Simulation summary

tetragonal HfCu4S4 [#121] | r²SCAN | static dielectric constant 9
monoclinic ordered Mg0.5Cd0.25Zn0.25S [#8] | PBEsol | static dielectric constant 8
rhombohedral Ca4N2HI [#166] | r²SCAN | static dielectric constant 15
orthorhombic ordered W0.5Mo0.5O2 [#65] | PBEsol+U | static dielectric constant 23
monoclinic Ba3B6O11F2 [#4] | r²SCAN | static dielectric constant 9
tetragonal MnLaSbO [#129] | r2SCAN and HSE06 | static dielectric constant 20
tetragonal UNa4O5 [#87] | r²SCAN | static dielectric constant 11
hexagonal GaSr6N5 [#193] | r²SCAN | static dielectric constant 14
triclinic Fe2Cs4S5 [#2] | r2SCAN+rVV10 and HSE06 | static dielectric constant 8
orthorhombic Mo2ZrO8, +1.6% biaxial strain in the (001) plane | r²SCAN | static dielectric constant 12
IrYF6 [R-3] | PBEsol | static dielectric constant 5
RhTeI [R3m] | HSE06+D3 | static dielectric constant 13
trigonal ThCs2Cl6 [#164] | r2SCAN and r2SCAN+rVV10 | static dielectric constant 7
tetragonal ScKRb2F6 | r²SCAN | static dielectric constant 8
SrHN [Cmcm] | r2SCAN+D3(BJ) | static dielectric constant 12
KLi3Lu4Si4O16 [P1] | r2SCANh | static dielectric constant 12
Cs3AuO [P63/mmc] | r2SCAN and r2SCAN+rVV10 | static dielectric constant 10
ilmenite TiCoO3 | PBEsol+U | static dielectric constant 23 [lab value: static permittivity = 18.96 (powder, 0 K, capacitance at 1 kHz)]
Cd(OH)2 [P-3m1] | r2SCAN and r2SCAN+rVV10 | static dielectric constant 8
RbGaS2 [C2/c] | r2SCAN and r2SCAN+rVV10 | static dielectric constant 8
CsNbO3 [P21/c] | r²SCAN | static dielectric constant 13
orthorhombic ordered AgSn0.5Si0.5S2 [#31] | r²SCAN | static dielectric constant 16
rhombohedral HfCdN2 [#166], -1.6% biaxial strain in the (0001) plane | r²SCAN (remark: doubtful: two programs disagree under PBEsol) | static dielectric constant 54
LuCuS2 [P3m1] | r²SCAN | static dielectric constant 14
monoclinic In2Na2SiS6 [#9] | r²SCAN | static dielectric constant 8
monoclinic BiRbCl3F [#8] | r²SCAN | static dielectric constant 11
orthorhombic LuB3O6 [#72] | r²SCAN | static dielectric constant 8
monoclinic MoGaO3 [#15] | r2SCAN+U and HSE06 | static dielectric constant 8
orthorhombic Al2GaP2N [#44] | PBEsol (remark: doubtful) | static dielectric constant 14
tetragonal CuSr2O2Br2 [#139] | r2SCAN+rVV10, with HSE06's ε∞ | static dielectric constant 9
rhombohedral ordered Mg0.5Zn0.5TiO3 [#146] | r²SCAN | static dielectric constant 21
orthorhombic TiAl4La4SrO15 [#65] | r²SCAN | static dielectric constant 37 [lab value: Sr0.2La0.8Ti0.2Al0.8O3 (alloy): static permittivity = 26.7 (at microwave frequencies)]